Computed values

hybrid DFT (HSE06) predicts that AlCrZr (Imma, no. 74) has a theoretical band gap of 0.00 eV.
DD-r²SCANH predicts that V₂Ca₂O₇ (P1̄, no. 2) has a theoretical band gap of 5.74 eV. When it is measured, the band gap is 2.67 eV (powder, UV-visible absorption edge).